Calculated properties

Q: What does HSEsol give for Ba3RuN3 (P63/m)?
A: The DOS within ~0.4 eV of E_F is 0.606 states/eV per atom.

Task: estimate the r²SCAN result for InSnSb (P3m1, trigonal).
Answer: luminous transmittance in daylight (200 nm film) 0.00 %, Q_LSP (−ε′/ε″) at 555 nm 0.00, R(555 nm) 41 % and 555 nm reflectivity contrast between light polarizations 1 points

Task: estimate the r²SCAN result for Mg₃In₃₆CrN₄₀ (Pm, monoclinic) (no spin).
Answer: cell volume per atom 15.4 Å³/atom

Q: What does r2SCAN+rVV10 give for SrCuInSe₃ (P2₁/m, monoclinic)?
A: The Se 4p-band center vs. VBM (occupied states) is -3.12 eV.

Task: estimate the r2SCAN+rVV10 result for C₁₂H₈CoN₁₀ (C2/m, monoclinic).
Answer: fully spin-polarised energy range at the top of the valence band 0.31 eV and E_CBM(opposite spin) − E_CBM 0.03 eV

Q: What does rVV10 give for YPdAl₅ (P4/mmm, tetragonal)?
A: The elastic constant C33 is 177.8 GPa, the elastic constant C44 is 54.55 GPa, the Poisson's ratio ν_H in the Hill approximation is 0.228, the isotropic aggregate V_P is 6.252 km/s, the polycrystalline shear wave velocity is 3.712 km/s and the elastic Debye temperature θ_D is 461.6 K.

In the lab, PbS0.5Se0.5 (alloy, Fm-3m) shows a band gap of 0.33 eV (300 K).
Q: What does TASK give for Pb2SeS (P4/nmm) (2 + 2 superlattice)?
A: The theoretical E_g is 1.19 eV.

Q: What does r²SCAN give for Y₃Mg₃Ir₂Pd (P6̄2m, hexagonal)?
A: The reflectivity for light of wavelength 450 nm is 56 %, the reflectivity for light of wavelength 550 nm is 55 %, the reflectivity for light of wavelength 633 nm is 60 % and the reflectivity for light of wavelength 650 nm is 60 %.

Task: estimate the r2SCAN+U result for a randomly substituted solid solution of Ni(TaₓSb₁₋ₓ)₂O₆ (x = 0.75) (P4₂/mnm, tetragonal).
Answer: cell volume per atom 11.3 Å³/atom

Q: What does r²SCAN give for Ba₂CuZn₄Ge₃ (P4̄m2, tetragonal)?
A: The cell volume per atom is 21.1 Å³/atom.

Task: estimate the r²SCAN result for TlZnPO4 (P21).
Answer: electron density-of-states effective mass 1.1 m_e, effective conduction band density of states (300 K) 3.1e+19 cm^-3, energy of the next conduction band above the lowest one 0.14 eV, m_h 5.7 m_e, hole DOS mass m_dh 11 m_e and effective density of states in the valence band at room temperature 9.1e+20 cm^-3

Q: What does r²SCAN give for CsNa2NbO4 (I-42m)?
A: The hole effective mass in the ab plane is 2.6 m_e and the c-axis hole effective mass is 4.8 m_e.

Task: estimate the r²SCAN result for RuSi₄P₄ (P1, triclinic) (remark: signs depend on the cell's orientation).
Answer: SHG coefficient d22 -20.3 pm/V, SHG coefficient d11 -17.2 pm/V, SHG coefficient d32 -9.24 pm/V, SHG coefficient d33 -8.04 pm/V, SHG coefficient d14 -7.49 pm/V and SHG coefficient d13 5.14 pm/V

Task: estimate the r2SCAN with HSE06 band edges result for nitrogen substituting for oxygen (N_O) in ZnSe₂O₅ (Pbcn, orthorhombic) (site 4c at 0 0.43 0.25).
Answer: zero-phonon line energy E_ZPL for capture of an electron by the defect with charge 0 3.10 eV, relaxation energy for electron capture in charge state 0 0.63 eV, ⟨ħω⟩ (e⁻ capture, initial q = 0) 64 meV and peak emission energy E_em for electron capture at charge 0 (if radiative) 2.47 eV

Q: What does r²SCAN give for Pd₂AuSn (Fm3̄m, cubic)?
A: The cell volume per atom is 16.9 Å³/atom.

Q: What does r²SCAN give for Ga2At3 (I41/amd) (+1.5% biaxial strain in the (110) plane, other dimensions held)?
A: The average nearest-neighbor distance ⟨d_NN⟩ is 3.380 Å, the shortest At–neighbor distance in the first coordination shell is 3.362 Å and the longest At–neighbour distance in the first coordination sphere is 3.532 Å.

Task: estimate the PET-OMat-S (machine-learned potential) result for La₂PtNi (Pmc2₁, orthorhombic).
Answer: lowest zone-center optical phonon frequency (negative if imaginary) 47.00 cm-1

Q: What does r2SCAN+SOC give for MnNi14Ir (Amm2)?
A: The spin part of the magnetisation is 0.94 T.

Task: estimate the HSE result for SrZnB2O5 (C2).
Answer: heat of formation -2.51 eV/atom

Q: What does r2SCAN with HSE06 band edges give for interstitial barium (Baᵢ) in BaAgP₃O₉ (P2₁2₁2₁, orthorhombic) (in the growth that favours it most) (remark: further charges may be stable)?
A: The defect formation energy of the +1 charge state for E_F at the valence band edge is 2.82 eV and the defect formation energy of the 0 charge state for E_F at the valence band edge is 6.35 eV.

Task: estimate the r2SCAN with HSE06 band edges result for a hydrogen interstitial defect (Hᵢ) in ScAl₃C₃ (P6₃/mmc, hexagonal) (in the growth that favours it most).
Answer: defect formation energy of the +1 charge state for E_F at the valence band edge 0.52 eV and defect formation energy of the 0 charge state for E_F at the valence band edge 1.26 eV

Task: estimate the HSE result for Zn₂STe (P3m1, trigonal).
Answer: cell volume per atom 24.3 Å³/atom

Q: What does PBEsol+DMFT at 600 K with a fixed double counting give for Er₂CoRu₃Ge₄ (P4̄m2, tetragonal) (remark: 4f levels left out)?
A: The minimum of the magnetic-ion character at the VBM and at the CBM (DMFT, 0 if gapless or if the gap is set by a wide band) is 0.00 %.

Experiment gives unstrained CeO2 (cubic, Fm-3m) a refractive index of 2.2 (at 5000 nm).
Task: estimate the HSE06+BSE result for fluorite CeO₂ (-0.75% uniaxial strain along [001]) (remark: doubtful).
Answer: binding energy E_b of the lowest-energy direct exciton 0.420 eV, lowest optically allowed excitonic transition energy 3.245 eV and n_BSE(589 nm) 2.723